Simulation summary

half-Heusler AlGeLi | PBEsol | lowest optical phonon frequency at Γ (imaginary shown as negative): 292.6 cm⁻¹ | linear CTE α_avg (300 K): 13.72 ppm/K | average Grüneisen parameter at room temperature: 1.196 | Cp at room temperature: 66.72 J/(mol K) | 298.15 K entropy: 73.29 J/(mol K)
AgCa2Si [Fm-3m] | PBEsol | lowest optical phonon frequency at Γ (imaginary shown as negative): 80.87 cm⁻¹ | linear CTE α_avg (300 K): 16.42 ppm/K | average Grüneisen parameter at room temperature: 1.420 | Cp at room temperature: 98.28 J/(mol K) | 298.15 K entropy: 156.00 J/(mol K)
CaSe3Sr2 [P-3m1] | r2SCAN | lowest optical phonon frequency at Γ (imaginary shown as negative): 79.95 cm⁻¹ | linear CTE α_avg (300 K): 13.95 ppm/K | linear thermal expansivity normal to the c-axis at room temperature: 13.99 ppm/K | linear expansion coefficient α∥c at room temperature: 13.86 ppm/K | average Grüneisen parameter at room temperature: 1.442 | Cp at room temperature: 147.24 J/(mol K)
GeNiTi [Pnma] | PET-OMAD-S (machine-learned potential) | lowest optical phonon frequency at Γ (imaginary shown as negative): 108.5 cm⁻¹ | linear CTE α_avg (300 K): 9.826 ppm/K | average Grüneisen parameter at room temperature: 1.693 | Cp at room temperature: 69.24 J/(mol K) | 298.15 K entropy: 81.00 J/(mol K)
ordered Mg0.5Cd0.5S0.5Se0.5 [Pmm2] | PET-OMAD-S (machine-learned potential) | lowest optical phonon frequency at Γ (imaginary shown as negative): 59.47 cm⁻¹ | linear CTE α_avg (300 K): 4.313 ppm/K | average Grüneisen parameter at room temperature: 0.451 | Cp at room temperature: 46.30 J/(mol K) | 298.15 K entropy: 70.52 J/(mol K)
Al2GaP3 [Imm2] | PET-OMAD-S (machine-learned potential) | lowest optical phonon frequency at Γ (imaginary shown as negative): 106.8 cm⁻¹ | linear CTE α_avg (300 K): 3.398 ppm/K | average Grüneisen parameter at room temperature: 0.482 | Cp at room temperature: 126.96 J/(mol K) | 298.15 K entropy: 140.82 J/(mol K)
InAl5As6 [R3] | r2SCAN | lowest optical phonon frequency at Γ (imaginary shown as negative): 66.16 cm⁻¹ | linear CTE α_avg (300 K): 4.394 ppm/K | average Grüneisen parameter at room temperature: 0.615 | Cp at room temperature: 268.0 J/(mol K) | 298.15 K entropy: 341.3 J/(mol K)
BaSr3Pd [Pm-3m] | PBEsol | lowest optical phonon frequency at Γ (imaginary shown as negative): 41.41 cm⁻¹ | linear CTE α_avg (300 K): 13.77 ppm/K | average Grüneisen parameter at room temperature: 0.882 | Cp at room temperature: 127.35 J/(mol K) | 298.15 K entropy: 264.95 J/(mol K)
CuTi3 [Pm-3n] | PET-OMAD-S (machine-learned potential) | lowest optical phonon frequency at Γ (imaginary shown as negative): 137.1 cm⁻¹ | linear CTE α_avg (300 K): 11.93 ppm/K | average Grüneisen parameter at room temperature: 1.541 | Cp at room temperature: 95.88 J/(mol K) | 298.15 K entropy: 129.12 J/(mol K)
Ag2BaSe2 [I4/mmm] | PBEsol | lowest optical phonon frequency at Γ (imaginary shown as negative): 54.17 cm⁻¹ | linear CTE α_avg (300 K): 23.31 ppm/K | linear thermal expansivity normal to the c-axis at room temperature: 28.17 ppm/K | linear expansion coefficient α∥c at room temperature: 13.59 ppm/K | average Grüneisen parameter at room temperature: 2.345 | Cp at room temperature: 128.30 J/(mol K)
B20 chromium monosilicide (CrSi) | PBEsol | lowest optical phonon frequency at Γ (imaginary shown as negative): 183.3 cm⁻¹ | linear CTE α_avg (300 K): 7.079 ppm/K | average Grüneisen parameter at room temperature: 1.538 | Cp at room temperature: 43.80 J/(mol K) | 298.15 K entropy: 42.12 J/(mol K) [lab value: linear thermal expansion coefficient 11.3 10⁻⁶/K (293 to 1043 K), heat capacity 45.1 J/(mol K) (298 K), standard entropy 10.46 cal/(mol K) (298 K)]
CuPt-type GaAs0.5Sb0.5 | PBEsol | lowest optical phonon frequency at Γ (imaginary shown as negative): 46.95 cm⁻¹ | linear CTE α_avg (300 K): 7.148 ppm/K | linear thermal expansivity normal to the c-axis at room temperature: 7.420 ppm/K | linear expansion coefficient α∥c at room temperature: 6.602 ppm/K | average Grüneisen parameter at room temperature: 0.818 | Cp at room temperature: 47.48 J/(mol K)
Ca3N2 [P63/mmc] | r2SCAN | lowest optical phonon frequency at Γ (imaginary shown as negative): 86.57 cm⁻¹ | linear CTE α_avg (300 K): 7.405 ppm/K | linear thermal expansivity normal to the c-axis at room temperature: 6.634 ppm/K | linear expansion coefficient α∥c at room temperature: 8.946 ppm/K | average Grüneisen parameter at room temperature: 0.853 | Cp at room temperature: 107.60 J/(mol K) [lab value: Ca3N2 (Ia-3): heat capacity 110.88 J/(mol K) (298.15 K)]
Ga3As2Sb [P3m1] | PBEsol | lowest optical phonon frequency at Γ (imaginary shown as negative): 41.74 cm⁻¹ | linear CTE α_avg (300 K): 6.359 ppm/K | linear thermal expansivity normal to the c-axis at room temperature: 6.450 ppm/K | linear expansion coefficient α∥c at room temperature: 6.175 ppm/K | average Grüneisen parameter at room temperature: 0.738 | Cp at room temperature: 141.54 J/(mol K)
BrO3Rb [R3m] | PBEsol | lowest optical phonon frequency at Γ (imaginary shown as negative): 74.79 cm⁻¹ | linear CTE α_avg (300 K): 52.55 ppm/K | linear thermal expansivity normal to the c-axis at room temperature: 57.36 ppm/K | linear expansion coefficient α∥c at room temperature: 42.94 ppm/K | average Grüneisen parameter at room temperature: 1.576 | Cp at room temperature: 109.50 J/(mol K)
AsPtSc [F-43m] | PBEsol | lowest optical phonon frequency at Γ (imaginary shown as negative): 159.2 cm⁻¹ | linear CTE α_avg (300 K): 9.110 ppm/K | average Grüneisen parameter at room temperature: 1.745 | Cp at room temperature: 71.16 J/(mol K) | 298.15 K entropy: 99.87 J/(mol K)
Al2B4N3P3 [C222] | PBEsol | lowest optical phonon frequency at Γ (imaginary shown as negative): 174.8 cm⁻¹ | linear CTE α_avg (300 K): 3.634 ppm/K | average Grüneisen parameter at room temperature: 0.797 | Cp at room temperature: 182.5 J/(mol K) | 298.15 K entropy: 130.1 J/(mol K)
Al2CaLa [Fm-3m] | PET-OMAD-S (machine-learned potential) | lowest optical phonon frequency at Γ (imaginary shown as negative): 159.4 cm⁻¹ | linear CTE α_avg (300 K): 14.59 ppm/K | average Grüneisen parameter at room temperature: 1.328 | Cp at room temperature: 96.48 J/(mol K) | 298.15 K entropy: 145.16 J/(mol K)
D019 titanium trialuminide (TiAl3) | r2SCAN | lowest optical phonon frequency at Γ (imaginary shown as negative): 155.3 cm⁻¹ | linear CTE α_avg (300 K): 10.98 ppm/K | linear thermal expansivity normal to the c-axis at room temperature: 11.63 ppm/K | linear expansion coefficient α∥c at room temperature: 9.694 ppm/K | average Grüneisen parameter at room temperature: 1.571 | Cp at room temperature: 90.44 J/(mol K) [lab value: TiAl3 (I4/mmm): linear thermal expansion coefficient 14 10⁻⁶/K, linear thermal expansion coefficient 13.5 10⁻⁶/K; TiAl3 (I4/mmm): heat capacity 90.48 J/(mol K) (powder, 298.15 K, adiabatic calorimetry)]
calcium metatantalate (CaTa2O6) [P-31m] | PBEsol | lowest optical phonon frequency at Γ (imaginary shown as negative): 13.95 cm⁻¹ | relative permittivity εr (electronic contribution, averaged over directions): 4.332 | linear CTE α_avg (300 K): 7.861 ppm/K | average Grüneisen parameter at room temperature: 0.938 | Cp at room temperature: 171.54 J/(mol K) | 298.15 K entropy: 187.47 J/(mol K)
AuCu [R-3m] | PBEsol | lowest optical phonon frequency at Γ (imaginary shown as negative): 112.6 cm⁻¹ | linear CTE α_avg (300 K): 14.26 ppm/K | linear thermal expansivity normal to the c-axis at room temperature: 15.15 ppm/K | linear expansion coefficient α∥c at room temperature: 12.46 ppm/K | average Grüneisen parameter at room temperature: 2.610 | Cp at room temperature: 50.32 J/(mol K) [lab value: AuCu (phase not stated): heat capacity 11.9 cal/(mol K) (298.15 K); AuCu (ordered, face-centred tetragonal, P4/mmm): linear thermal expansion coefficient 13.3 10⁻⁶/K (293 K)]
AuPd2 [Immm] | PET-OMAD-S (machine-learned potential) | lowest optical phonon frequency at Γ (imaginary shown as negative): 108.3 cm⁻¹ | linear CTE α_avg (300 K): 10.71 ppm/K | average Grüneisen parameter at room temperature: 2.202 | Cp at room temperature: 73.65 J/(mol K) | 298.15 K entropy: 114.66 J/(mol K)
La2AsS [P4/mmm] | PET-OMAD-S (machine-learned potential) | lowest optical phonon frequency at Γ (imaginary shown as negative): 64.73 cm⁻¹ | linear CTE α_avg (300 K): 10.78 ppm/K | linear thermal expansivity normal to the c-axis at room temperature: 10.91 ppm/K | linear expansion coefficient α∥c at room temperature: 10.53 ppm/K | average Grüneisen parameter at room temperature: 1.578 | Cp at room temperature: 97.72 J/(mol K)
L21 GaNi2Ta | PBEsol | lowest optical phonon frequency at Γ (imaginary shown as negative): 139.9 cm⁻¹ | linear CTE α_avg (300 K): 11.14 ppm/K | average Grüneisen parameter at room temperature: 2.303 | Cp at room temperature: 98.96 J/(mol K) | 298.15 K entropy: 147.80 J/(mol K)
magnesium sulphide (MgS) [P42/mnm] | PBEsol | lowest optical phonon frequency at Γ (imaginary shown as negative): 41.79 cm⁻¹ | linear CTE α_avg (300 K): 3.557 ppm/K | average Grüneisen parameter at room temperature: 0.344 | Cp at room temperature: 44.00 J/(mol K) | 298.15 K entropy: 52.68 J/(mol K) [lab value: MgS (Fm-3m): heat capacity 45.6 J/(mol K) (298 K); MgS (cubic, Fm-3m): linear thermal expansion coefficient 14.6 10⁻⁶/K, standard entropy 50.3 J/(mol K) (298 K)]
ordered Hf0.25Zr0.75N [Pmmm] | r2SCAN | lowest optical phonon frequency at Γ (imaginary shown as negative): 119.5 cm⁻¹ | linear CTE α_avg (300 K): 6.528 ppm/K | average Grüneisen parameter at room temperature: 1.888 | Cp at room temperature: 40.52 J/(mol K) | 298.15 K entropy: 40.90 J/(mol K)
Ti2MoNi [Fm-3m] | r2SCAN | lowest optical phonon frequency at Γ (imaginary shown as negative): 208.7 cm⁻¹ | linear CTE α_avg (300 K): 7.823 ppm/K | average Grüneisen parameter at room temperature: 1.556 | Cp at room temperature: 94.28 J/(mol K) | 298.15 K entropy: 110.60 J/(mol K)
BiO4Sc [Cmmm] | PBEsol | lowest optical phonon frequency at Γ (imaginary shown as negative): 94.19 cm⁻¹ | linear CTE α_avg (300 K): 4.062 ppm/K | average Grüneisen parameter at room temperature: 0.746 | Cp at room temperature: 118.68 J/(mol K) | 298.15 K entropy: 123.12 J/(mol K)
ordered In0.5Al0.5Se [R3m] | PBEsol | lowest optical phonon frequency at Γ (imaginary shown as negative): 43.49 cm⁻¹ | Cp at room temperature: 49.22 J/(mol K) | 298.15 K entropy: 81.82 J/(mol K)
lanthanum dititanate (La2Ti2O7) [C2/m] | r2SCAN | lowest optical phonon frequency at Γ (imaginary shown as negative): 79.49 cm⁻¹ | linear CTE α_avg (300 K): 0.131 ppm/K | average Grüneisen parameter at room temperature: 0.016 | Cp at room temperature: 214.6 J/(mol K) | 298.15 K entropy: 250.2 J/(mol K)
NbCoCuAl [F-43m] | PET-OMAD-S (machine-learned potential) | lowest optical phonon frequency at Γ (imaginary shown as negative): 114.4 cm⁻¹ | linear CTE α_avg (300 K): 11.73 ppm/K | average Grüneisen parameter at room temperature: 2.123 | Cp at room temperature: 94.52 J/(mol K) | 298.15 K entropy: 130.16 J/(mol K)
ordered CaS0.2Se0.8 [Immm] | r2SCAN | lowest optical phonon frequency at Γ (imaginary shown as negative): 82.83 cm⁻¹ | linear CTE α_avg (300 K): 13.68 ppm/K | average Grüneisen parameter at room temperature: 1.439 | Cp at room temperature: 48.10 J/(mol K) | 298.15 K entropy: 66.98 J/(mol K)